Simulation summary

formula; space group; system; experimental value; theory; theoretical E_gap [eV]
Cr4ZrSe8; P-3m1, #164; +0.75% biaxial strain in the (0001) plane; -; HSE06; 0.00
RbCaSbI6; P312, #149; +0.75% biaxial strain in the (0001) plane; -; DD-r2SCANH; 4.12
Hf2ScN; P6_3/mmc, #194; -2.4% uniaxial strain along [11-20]; -; TASK; 0.00
GaC4N2H4Cl3; C2/c, #15; -; -; r2SCAN+rVV10; 3.47
SrThBr6; C2/m, #12; -; -; HSE06; 5.00
MgY3Ir2RhZn2; Amm2, #38; -; -; HSE06; 0.00
BaSrCa2Sb2O; I4mm, #107; -3.6% biaxial strain in the (001) plane, other dimensions held; -; HSE06; 1.01
NbAsO4; Pna21; -; -; HSE06; 4.17
Cr2Se2ICl; Pmm2, #25; -; -; HSE06; 0.93
Sn6SSe4Te; P3m1; on the lattice of Ge6SSe4Te; -; sX-LDA; 0.00
Ga16BiAs15; P3m1; -; -; r2SCANh; 1.06
CuCdAlTe3; I-42d, #122; -; -; an optimally tuned hybrid with spin-orbit coupling; 2.07
B1 MgTe; -; at 0.5 GPa; MgTe (F-43m) at ambient pressure: band gap = 3.6 eV; HSE06; 1.05
Ti2Pt6B; Fm-3m, #225; -; -; PBEsol+DMFT; 0.00
Hf3Mn2Ag; P4/mmm, #123; -; -; HSEsol; 0.00
Al5SiS4; I4/m; at 12 GPa; -; HSEsol; 0.00